crystal  case  measured  method  average volume per atom [Å3/atom]
zinc-blende silicon carbide  -2% strain applied along the [110] axis  unstrained SiC (F-43m): volume 10.35 Å³/atom (diffraction)  PET-MAD-S 1.6 (machine-learned potential)  10.2